WPuRbO$_{6}$ in Imma was studied in HSE, where its theoretical band gap E$_{g}$ equals 2.37 eV.

Within HSE06+D3(BJ), Se$_{2}$Cl in C2/m is found to have a theoretical band gap E$_{g}$ of 1.55 eV.

Within CAM-B3LYP, WAg$_{2}$O$_{4}$ in Pnn2 (on the r2SCAN structure) is found to have a theoretical band gap E$_{g}$ of 6.01 eV. In the lab, WAg2O4 (Pnn2) shows an optical gap of 3.22 eV (at an unstated temperature, on a commercial sample).

Within HISS, Co$_{3}$Ti$_{2}$Sc in P4/mmm is found to have a theoretical band gap E$_{g}$ of 0.00 eV.

Si3B3O9N in R32 was studied in an optimally tuned hybrid, where its theoretical band gap E$_{g}$ equals 9.62 eV.

Within HSE12, GaAl$_{3}$BP$_{5}$ in Cm is found to have a theoretical band gap E$_{g}$ of 2.01 eV.

Hf$_{5}$S$_{3}$Se$_{5}$Te$_{2}$ in P3m1 (+4.5% biaxial strain in the (0001) plane) was studied in HSE06+D3(BJ), where its theoretical band gap E$_{g}$ equals 0.62 eV.

MoCs$_{2}$F$_{5}$ in P4/mmm was studied in LDA (remark: not the ground state), where its theoretical band gap E$_{g}$ equals 0.78 eV.

CTiV in P3m1 (3 + 3 superlattice) was studied in r²SCAN, where its theoretical band gap E$_{g}$ equals 0.00 eV.

ZnAu$_{4}$Mg$_{2}$Sr in R$\bar{3}$m was studied in r²SCAN, where its theoretical band gap E$_{g}$ equals 0.00 eV.

Within r2SCAN+rVV10, GaMoZr$_{4}$ in P4/mcc is found to have a theoretical band gap E$_{g}$ of 0.00 eV.

zinc-blende MgTe was studied in GW (G0W0 from r2SCAN), where its theoretical band gap E$_{g}$ equals 4.18 eV. In experiments on it, the band gap is 3.5 eV (quoted in the Experimental column of Table 1).

Within r²SCAN, X1-Tm$_{2}$SiO$_{5}$ (remark: 4f levels left out) is found to have a theoretical band gap E$_{g}$ of 5.46 eV.

Within HSE, YLa$_{7}$O$_{12}$ in Pm (at 12 GPa) is found to have a theoretical band gap E$_{g}$ of 3.58 eV.

Within HSE, PuMnCeO$_{6}$ in P4$_{2}$nm is found to have a theoretical band gap E$_{g}$ of 2.09 eV.

Na2TcBr6 in P21/c was studied in HSE, where its theoretical band gap E$_{g}$ equals 2.73 eV.

C10H14Cl2N2O2Pd in P-1 was studied in HSE, where its theoretical band gap E$_{g}$ equals 3.99 eV.

Within r²SCAN, Pb2Al6SnSi6O24 in P-3 is found to have a theoretical band gap E$_{g}$ of 4.26 eV.

Within r2SCAN+U, CeLa$_{3}$O$_{4}$Cl$_{4}$ in Pmm2 is found to have a theoretical band gap E$_{g}$ of 1.62 eV.

Sr5Pt2Sn in I4/mcm was studied in WC, where its theoretical band gap E$_{g}$ equals 0.00 eV.

Within r²SCAN, Ba$_{3}$Sb$_{2}$O$_{7}$ in I4/mmm is found to have a theoretical band gap E$_{g}$ of 0.00 eV.

Within HSE, α-Sn in Fd-3m (+2.4% biaxial strain in the (001) plane, other dimensions held) (remark: doubtful) is found to have a theoretical band gap E$_{g}$ of 0.21 eV. When unstrained Sn (α, Fd-3m) is measured, the band gap is 0.0 eV (0 K).

AmK$_{2}$F$_{7}$ in C2/c was studied in HSE, where its theoretical band gap E$_{g}$ equals 2.33 eV.

V$_{8}$Ti$_{3}$MnO$_{28}$ in R$\bar{3}$ was studied in HSE, where its theoretical band gap E$_{g}$ equals 3.26 eV.

IrTi in P4/mmm (+1.6% uniaxial strain along [110], other dimensions held) was studied in HSEsol, where its theoretical band gap E$_{g}$ equals 0.00 eV. Measurements on unstrained IrTi (phase not stated) find a band gap of 0 eV (a metal, no gap).

Within HSE, Mg3In2Sn2 in C2/m is found to have a theoretical band gap E$_{g}$ of 0.00 eV.

Within HSE, PuY$_{2}$Na$_{3}$S$_{6}$ in C2/m is found to have a theoretical band gap E$_{g}$ of 2.45 eV.

Within HISS, Y8Te3Se in Amm2 is found to have a theoretical band gap E$_{g}$ of 0.00 eV.

Within GGA-PBEsol, CuCdLa$_{2}$ in P4/mmm is found to have a theoretical band gap E$_{g}$ of 0.00 eV.

Within HSE, C$_{8}$H$_{21}$NO$_{3}$Se in P$\bar{1}$ is found to have a theoretical band gap E$_{g}$ of 6.08 eV.

RhFeNi$_{2}$O$_{6}$ in R3 was studied in HSE, where its theoretical band gap E$_{g}$ equals 0.11 eV.

FeAl$_{2}$P$_{3}$O$_{12}$ in P1 was studied in HSE, where its theoretical band gap E$_{g}$ equals 4.63 eV.